Ca2PbBr6 (C2/m) | r2SCAN+rVV10 | electron mass within layers 0.70 m_e | electron density of states mass 2.3 m_e | effective density of conduction states at 300 K 8.8e+19 per cm³ | distance to the next conduction band 0.54 eV | hole mass 1.8 m_e | hole mass within layers 2.1 m_e
ordered Hg0.75Zn0.25S (P-43m) | r2SCAN+rVV10 | mean phonon frequency (Hg) 56 cm-1 | mean phonon frequency (Zn) 143 cm-1 | mean phonon frequency (S) 250 cm-1
AsS2Sb3Sn4Te8 (Cm) | rev-vdW-DF2 | formation energy -0.24 eV per atom
Br9Cs3Li2Pu (P-3m1) | r2SCAN+U | magnetic moment 0.00 μB per atom
B2Co2Y (P-1) | DFT (r2SCAN) | states at the Fermi level 0.40 per eV per atom
AgMnTe4 (C2/m) | r2SCAN + SOC | orbital moments (spins along b, Mn) 0.039 μB
BHfHg(0001) slab (P-3m1) | DFT (r2SCAN) (remark: on (0001), next to Hg) | barrier to splitting gaseous H2 in r2SCAN 0.92 eV | transition-state energy for splitting H2 in r2SCAN 0.92 eV | energy of H2's fragments side by side in r2SCAN 0.30 eV
COZr2 (P4/mmm) | r2SCAN+rVV10 | volume 12.4 Å³ per atom
ScRh2Si3 (I4/mmm) | DFT (r2SCAN) | shear modulus 64.5 GPa | Young's modulus 171 GPa | Poisson ratio 0.32 | density 5.83 g/cm³ | hydrostatic bulk modulus 160 GPa | universal anisotropy index 0.13
Pd3Ti2 (C2/m) | DFT (r2SCAN) | volume 15.3 Å³ per atom; vs measured: Pd3Ti2 (Cmcm): volume 15.33 Å³/atom (diffraction)
ordered In0.05Ga0.9Al0.05N (Pmm2), temperature: 300, bands: hse06, carriers: holes, doping: 19 | strained cells' stresses (r2SCAN) | longitudinal modulus, as AMSET was given it 339 GPa
SiTe2 (Ibam), -0.75% isotropic strain within the (001) plane | rVV10 | lowest optical phonon at the zone centre (negative if imaginary) 48.75 cm⁻¹
O6PdPr2Zn (P21/c) | DFT (r2SCAN) | electrons per atom (filled shells, Pr 5d) 1.2 | band centre from the valence band top (filled shells, Pr 5d) -2.90 eV | electrons per atom (filled shells, Zn 3d) 9.9 | band centre from the valence band top (filled shells, Zn 3d) -4.86 eV | electrons per atom (filled shells, Pd 4d) 7.9 | band centre from the valence band top (filled shells, Pd 4d) -3.53 eV
ordered CaZn2Sn0.5Ge1.5 (P-4m2) | DFT (r2SCAN) | permittivity at 633 nm (ε1) 10 | permittivity at 633 nm (ε2) 22
ZnSnF6(01-12)/AlN(11-20) heterojunction | r2SCAN+rVV10 with HSE06 band edges | valence offset (film less substrate) -2.09 eV | conduction offset (film less substrate) -1.40 eV
B6BrCs3H12Se4 (P63mc) | DFT (r2SCAN) | mean phonon frequency (Cs) 49 cm-1 | mean phonon frequency (B) 595 cm-1 | mean phonon frequency (H) 1351 cm-1 | mean phonon frequency (Se) 167 cm-1 | mean phonon frequency (Br) 68 cm-1
YMgAgAl (F-43m) | DFT (r2SCAN) | volume 21.0 Å³ per atom
Ga2Se2Te (I41md), -1% uniaxial strain parallel to [001] | PET-OMAD-S (machine-learned potential) | volume 28.0 Å³ per atom; vs measured: unstrained Ga2Se2Te (I41md): volume 28.26 Å³/atom (diffraction)
Al3IrRh2 (P4/mmm) | hybrid DFT (HSE06) | formation energy -1.30 eV per atom
Au3GeIn (P21/m) | DFT (r2SCAN) | formation energy -0.02 eV per atom
CuHf2Zn3 (Fmmm) | DFT (r2SCAN) | colour CIELAB (L*) 76 | colour CIELAB (a*) 2 | colour CIELAB (b*) 10 | colour CIELAB (C*) 10
BiPt2O4 (I41/a) | DFT (r2SCAN) | unscreened plasma energy of free electrons 2.55 eV | least unscreened plasma energy over polarisations 0.65 eV | lowest plasmon 1.62 eV | width of clear window above plasmon 0.00 eV | sunlight absorbed by an opaque piece 63 % | daylight through a 10 nm film 70 %
Ag3As2O8Sc (C2/m), p-type carriers | r2SCAN + SOC (remark: The undoped crystal's own electrons and holes change the coefficient by 10 μV/K or more up to 10¹⁸ per cm³ at 900 K, and the second set's often at heavier doping and lower temperature too. Those values hang on the gap, and on giving electrons and holes the same relaxation time. r2SCAN usually makes a gap too narrow. HSE06 gives these bands a gap of 2.61 eV; The holes are so heavy that they may hop rather than move in bands, which the calculation assumes) | Seebeck coefficient at 900 K (doping 1e+18 per cm³) 723 μV/K | Seebeck coefficient at 900 K (doping 1e+19 per cm³) 604 μV/K | Seebeck coefficient at 900 K (doping 1e+20 per cm³) 406 μV/K | Seebeck coefficient at 900 K (doping 1e+21 per cm³) 202 μV/K
Ca2Pd3Sn5 (Cmc21) | DFT (r2SCAN) | states at Fermi level with spin-orbit coupling 0.29 per eV per atom
BiO13P3Sr4 (P21/m) | DFT (r2SCAN) (remark: has imaginary modes; without LO-TO splitting) | highest zone-center phonon 1121 cm⁻¹
Br6SnTlV (P312) | r2SCAN+U+rVV10 | Neel temperature 247 K | mean field temperature 501 K | Curie Weiss temperature 501 K | magnon bandwidth 194 meV
C7H7BrN2O (P-1) | RS-DDH | calculated band gap 4.82 eV
InS3Sb (Pnma), magnesium atom occupying an indium lattice site (MgIn) | r2SCAN+rVV10 with HSE06 band edges (remark: further charges may be stable) | transition level above valence band (+3/-1) 0.59 eV | transition level below conduction band (+3/-1) 1.55 eV
La2Se9U2 (Pmma) | r2SCAN+rVV10 | absorption of a small sphere in water (400 to 700 nm) 14 μm²/μm³ | absorption of a small sphere in water (700 to 1350 nm) 8.3 μm²/μm³
AgCu4Hf (F-43m) | linear response in r2SCAN | electron-phonon coupling λ 0.42
FePt2 (Cmcm) | DFT (r2SCAN) | field gradient Vzz (Fe) -1.90 ×10²¹ V/m² | field gradient's asymmetry (Fe) 0.59
PdCu3(110) on a HfPdSn(110) substrate | r2SCAN+rVV10 | shortest distance across 2.56 Å | interface dipole 0.02 eV